First-principles data

Q: What does GGA-PBEsol give for LaAlSeS (Pm) (+1.6% biaxial strain in the (001) plane)?
A: The wavenumber of the lowest-lying optical phonon at the Brillouin zone centre (negative if imaginary) is 112.4 cm^-1.

Task: estimate the r²SCAN result for Ba2Sr4Ca5 (C2/m, no. 12) (remark: metallic, and in good metals electrons carry most of the heat).
Answer: ratio of bulk to shear moduli (K/G) 1.75, longitudinal wave speed cL 3.05 km/s, transverse elastic wave velocity vt 1.74 km/s, average speed of sound 1.93 km/s, TD 153 K and minimum phonon thermal conductivity 0.26 W/m·K

Q: What does r2SCAN+U+rVV10 give for FeCrO2Br2 (Pmm2, no. 25)?
A: The hole effective mass along the b axis is 0.45 m_e and the mh* (∥ a) is 7.3 m_e.

Task: estimate the r2SCAN+rVV10 result for RbCuSiTe2Se (C2221).
Answer: calculated direct band gap 1.85 eV

Q: What does r²SCAN give for Sr2CuInO3S (P4/nmm, no. 129)?
A: The energy above the convex hull is 68 meV atom⁻¹, the cohesive energy is 4.72 eV per atom and the calculated density is 5.55 g cm⁻³.

Q: What does r2SCAN with HSE06 band edges give for an O monovacancy in dysprosium oxyfluoride (R-3m, no. 166) (in the growth limit that most favours this defect) (remark: further charges may be stable)?
A: The formation energy in the +2 charge state with the Fermi level at the valence band maximum is -8.21 eV, the formation energy in the +1 charge state with the Fermi level at the valence band maximum is -4.00 eV, the formation energy in the 0 charge state with the Fermi level at the valence band maximum is 0.72 eV, the formation energy in the -1 charge state with the Fermi level at the valence band maximum is 6.64 eV and the formation energy in the -2 charge state with the Fermi level at the valence band maximum is 12.79 eV.

Q: What does r²SCAN give for rutile zinc difluoride (P42/mnm, no. 136)?
A: The second-order elastic constant C11 is 133 GPa, the second-order elastic constant C12 is 105 GPa, the second-order elastic constant C13 is 97.6 GPa, the second-order elastic constant C33 is 206 GPa, the second-order elastic constant C44 is 37.7 GPa and the second-order elastic constant C66 is 85.8 GPa.
Experimentally, it has a C11 of 125.5 GPa, a C12 of 91.8 GPa, a C13 of 83 GPa, a C33 of 192.2 GPa, a C44 of 39.5 GPa and a C66 of 80.7 GPa.

Task: estimate the r2SCAN with HSE06 band edges result for a F-on-O substitution in Bi2MgO4 (C2/m, no. 12) (crystallographic site 4i, (x, y, z) = (0.38, 0, 0.55)).
Answer: emission FWHM at 300 K for hole capture in charge state 0 0.60 eV

Q: What does GGA-PBEsol give for Cs3NaSe4 (Immm, no. 71)?
A: The wavenumber of the lowest-lying optical phonon at the Brillouin zone centre (negative if imaginary) is -26.22 cm^-1.

Task: estimate the r2SCAN+rVV10 result for hafnium carbodiimide(010) (Pbcn, no. 60).
Answer: surface formation energy 0.7 J/m2

Task: estimate the r²SCAN result for hilgenstockite (TTCP).
Answer: electron effective mass along b 0.55 m_e, electron effective mass along a 0.57 m_e and electron effective mass along c 0.60 m_e

Q: What does r2SCAN+rVV10 give for the InGaSb2(001) [zincblende (100)]/LiI(100) interface?
A: The work of separation is 0.188 J/m2, the shortest interatomic distance across the interface is 3.42 Å and the interface dipole Δ is 0.316 eV.

Q: What does r2SCAN+rVV10 give for La8As3Te4Se (R-3m)?
A: The C_abs/V of a small sphere in water (400–700 nm) is 8.7 μm²/μm³ and the C_abs/V of a small sphere in water (700–1350 nm) is 21 μm²/μm³.

Task: estimate the r2SCAN+rVV10 result for RbCuAuBr6 (P1).
Answer: absolute local spin moment on Cu including SOC 0.48 Bohr magnetons and net spin moment μS from a spin-orbit calculation 0.99 μB per formula unit

Q: What does r²SCAN give for Sr3Au2Al4 (C2/m, no. 12)?
A: The shear modulus G is 22.5 GPa, the Young's modulus (Y) is 58.5 GPa, the Poisson ratio is 0.30, the calculated density is 5.40 g cm⁻³, the modulus of hydrostatic compression is 49.1 GPa and the universal anisotropy index (5G_V/GR + KV/KR − 6) is 0.52.

Q: What does r²SCAN give for a Sn-on-Ga substitution paired with a Sn-on-In substitution in IGZO (P2/m, no. 10) (ordered alloy)?
A: The pairing energy for Sn_Ga^{+1} + Sn_In^{+1} ⇌ (Sn_Ga–Sn_In)^{+2} (positive if bound) is -0.33 eV.

Q: What does r²SCAN give for Ba6PtAg3 (P21/c, no. 14)?
A: The plasma energy is 1.74 eV, the root-mean-square Fermi velocity is 2.68 ×10⁵ m/s, the product of electrical resistivity ρ and carrier mean free path λ is 46.4 ×10⁻¹⁶ Ω m², the minimum unscreened plasma frequency is 1.44 eV, the largest principal plasma frequency is 1.98 eV and the ρ0λ along the best axis is 38.2 ×10⁻¹⁶ Ω m².

Task: estimate the r2SCAN+rVV10 result for La2BiAs3 (Imm2, no. 44).
Answer: average electron effective mass 0.24 m_e

Task: estimate the HSE result for Ga substituting for Si at the Er3Si5(11-21)/Si(001) interface (impurity sheet density 1.69×10¹⁴ cm⁻²) (remark: an idealized interface; the same calculation in r2SCAN failed its lab check).
Answer: energy of segregation from the silicon interior to the interface -1.36 eV, E(solute at interface) − E(solute in bulk Er3Si5) -0.18 eV and dopant energy difference (Er3Si5 interior minus Si interior) -1.18 eV

Q: What does r2SCAN+rVV10 give for C6H18I4N2Pb (P21/c, no. 14)?
A: The formation energy from the elements is -0.3 eV per atom.

Q: What does r²SCAN give for RuOF3 (P212121, no. 19) (600 K)?
A: The cubic anharmonic force as a percentage of the harmonic force at classical thermal displacements is 22, the four-phonon scattering as a percentage of all scattering of heat-carrying phonons is 20 and the off-diagonal contribution to lattice thermal conductivity in percent is 16.

Task: estimate the r²SCAN result for interstitial sodium at a rough SiO2/Si(001) interface (impurity sheet density 1.69×10¹⁴ cm⁻²) (remark: includes band bending; an idealized interface; this method failed its lab check).
Answer: dopant-induced potential step at the SiO2/Si interface (positive when SiO2 bands rise relative to Si) -1.41 eV

Q: What does r²SCAN give for Na2NpN3 (C2/m, no. 12)?
A: The mean Bader charge on sodium atoms is 0.85 e, the mean Bader charge on neptunium atoms is 2.36 e and the mean Bader charge on nitrogen atoms is -1.35 e.

Task: estimate the r²SCAN result for LaRuSn (C2/m, no. 12).
Answer: CIELAB lightness 75, redness (a*) 0.00, b* value 6 and C* value in CIELAB color space 6